Calculated properties

We ran DFT (r2SCAN) on ZnBaGeSe₄ in Ama2 and found that its electronic permittivity is 5.50, its lowest optical vibration at Γ is 33 cm⁻¹, its highest vibration at Γ, with the longitudinal shift is 303 cm⁻¹ and its mean frequency of the polar vibrations is 103 cm⁻¹.

We ran DFT (r2SCAN) on TeO₂ (tellurium(IV) oxide) in Fdd2 and found that its electronic permittivity is 4.40, its ionic permittivity is 12.9, its refractive index is 2.10, its birefringence is 0.440, its reflectance below the gap is 0.125 and its electronic polarisability is 6.08 Å³ per formula unit. Measurements on TeO2 (alpha, tetragonal paratellurite, P41212) find an electronic permittivity of 5.38 (single crystal, along c, 300 K, FT-IR reflectance). Measurements on TeO2 (paratellurite, P41212) find a refractive index of 2.41 (single crystal). Measurements on TeO2 (tellurite, Pbca) find a size of the birefringence of 0.35 (single crystal, at 671 nm).